First-principles data

crystal  symmetry  system  method  remark  result  expt.
monoclinic Cd3Sr2BaO6  C2, monoclinic  -  r²SCAN  -  calculated E_gap 1.94 eV  -
a-HfO2 covered by crystalline W3Hf, interfacial oxygen 7 nm⁻²  -  -  r2SCAN with HSE06 band edges  a learned potential made the glass; doubtful  p-type Schottky barrier height 3.926 eV  -
monoclinic AgInS2O8  C2/m, monoclinic  -  HSE  -  calculated E_gap 4.48 eV  -
monoclinic SnMgAsP  Cc, monoclinic  holes  r2SCAN + spin-orbit coupling  -  highest power factor normalised by the relaxation time at 300 K 11 ×10¹⁰ W/(m K² s); highest power factor normalised by the relaxation time at 600 K 37 ×10¹⁰ W/(m K² s); highest power factor normalised by the relaxation time at 900 K 61 ×10¹⁰ W/(m K² s)  -
ZnMn2CrO6  R3  +1.5% biaxial strain in the (0001) plane, other dimensions held  PBEsol+DMFT  -  long-time d-shell moment in the paramagnet (maximum over sites) 3.786 μB; largest equal-time local magnetic moment of any d shell 3.888 μB  -
double perovskite NbInSr2O6  P21/c, monoclinic  Sr-site Li (Li_Sr)  DD-RSH-CAM  -  transition level (+1/-1) above Ev 1.84 eV; transition level (+1/-1) below Ec 4.69 eV  -
monoclinic PaCCl  C2/m, monoclinic  -  r2SCAN+rVV10  -  calculated band gap with SOC 0.00 eV  -
trigonal CTAS  P321, trigonal  electron transport  HSE06 + spin-orbit coupling  -  Seebeck coefficient (1e+18 cm⁻³ doping, 600 K) -780 μV K⁻¹; Seebeck coefficient (1e+19 cm⁻³ doping, 600 K) -582 μV K⁻¹; Seebeck coefficient (1e+20 cm⁻³ doping, 600 K) -383 μV K⁻¹; Seebeck coefficient (1e+21 cm⁻³ doping, 600 K) -180 μV K⁻¹  -
tetragonal ZrLa4P5  I4, tetragonal  -  r2SCAN+rVV10  -  hyperbolic bandwidth 0.00 eV; average imaginary part of the interband relative permittivity (800–2500 nm) 3.3  -
orthorhombic bismuth(III) telluride  Pnma, orthorhombic  -  TM  -  calculated E_gap 0.62 eV  Bi2Te3 (tellurobismuthite, R-3m): band gap = 0.15 eV
hexagonal Ti2ZrB6  P6/mmm, hexagonal  -  r²SCAN  -  interband ε2 at 3 eV 13; interband ε2 at 5 eV 11  -
Ta2Ir2SnSi  Pm  -  r²SCAN  -  5p orbital population per Sn atom (occupied states) 3.0; occupied Sn 5p band center relative to the valence band maximum -3.12 eV; 3p orbital population per Si atom (occupied states) 3.0; occupied Si 3p band center relative to the valence band maximum -3.18 eV  -
tetragonal BeZnTe2  I-42d, tetragonal  at 300 K  r2SCAN+rVV10  -  cubic force at classical thermal amplitudes (% of harmonic) 19; percent 4-phonon contribution to τ⁻¹ of heat-carrying phonons 10; wave-like tunneling share of κL in percent 1  -
hexagonal PdGdSb  P63mc, hexagonal  -  r²SCAN  -  Fermi-level DOS projected onto Gd 5d orbitals (per eV per Gd atom) 0.14; Fermi-level DOS projected onto Gd 4f orbitals (per eV per Gd atom) 0.018; Fermi-level DOS projected onto Pd 4d orbitals (per eV per Pd atom) 0.038; Fermi-level DOS projected onto Sb 5s orbitals (per eV per Sb atom) 0.002; Fermi-level DOS projected onto Sb 5p orbitals (per eV per Sb atom) 0.073  -
trigonal Sn3CuAg8  P3m1, trigonal  -  optB86b-vdW  doubtful  electronic DOS in a window of about ±0.4 eV centered on the Fermi energy 0.364 states/eV per atom  -
rhombohedral MoLiTe2Cl  R3m, rhombohedral  -  r2SCAN+rVV10  -  magnetic moment 0.00 μ_B/atom  -
In2BAl2P5  I-4m2  -  MACE-MPA-0 (machine-learned potential)  -  K0 84 GPa  -
15R-zinc(II) sulfide  R3m, rhombohedral  -0.75% uniaxial strain along [0001]  HSE  -  average volume per atom 19.9 A^3/atom  unstrained ZnS (15-layer polytype, R3m): volume = 19.85 Å³/atom (diffraction)
rhombohedral GdKTe2  R-3m, rhombohedral  -  r2SCAN+rVV10  -  average Bader volume of K 22.2 Å³; average Bader volume of Gd 19.0 Å³; average Bader volume of Te 50.4 Å³  -
tetragonal PdCoSrAs2  I-4m2, tetragonal  -  r²SCAN  metallic, and in good metals electrons carry most of the heat  bulk-to-shear modulus ratio 2.02; speed of longitudinal sound waves 4.06 km/s; transverse acoustic velocity 2.21 km/s; average sound speed v_avg 2.47 km/s; TD 272 K; κL,min 0.65 W/(m K)  -
Hf2VS4  C2/m  -  r²SCAN  -  Vzz at the Hf nucleus -11.2 ×10²¹ V/m²; asymmetry parameter η of the Hf EFG tensor 0.04; size of the Hf NMR quadrupolar coupling CQ 909 MHz; max. NQR freq. (Hf) 195 MHz; Vzz at the V nucleus 1.80 ×10²¹ V/m²; asymmetry parameter η of the V EFG tensor 0.90  -
orthorhombic TlNaCs2Sb2  Ibam, orthorhombic  -  r2SCAN shifted to the HSE06 gap + spin-orbit coupling  -  long-wavelength limit of the optical refractive index n∞ 3.08; high-frequency dielectric constant 9.49; real refractive index (589 nm) 3.17; optical birefringence (λ → ∞) 0.374; Δn(589 nm) 0.801; direct-transition absorption onset at α = 1 × 10⁴ cm⁻¹ 1.02 eV  -
LaAs2P3  P21/m  -  r²SCAN  -  rms vibrational amplitude of lanthanum along a single axis at T = 298 K 0.106 angstrom; rms vibrational amplitude of arsenic along a single axis at T = 298 K 0.116 angstrom; rms vibrational amplitude of phosphorus along a single axis at T = 298 K 0.096 angstrom  -
orthorhombic AlPtLa2  Amm2, orthorhombic  -  r²SCAN  -  bare intraband plasma frequency ħω_p 3.02 eV; lowest bare plasma energy over all polarisations 2.62 eV; energy of the lowest-lying plasmon 11.24 eV; Q_LSP (−ε′/ε″) at 633 nm 0.33; αs (opaque sample) 41 %; visible light transmittance of a 10 nm film 28 %  -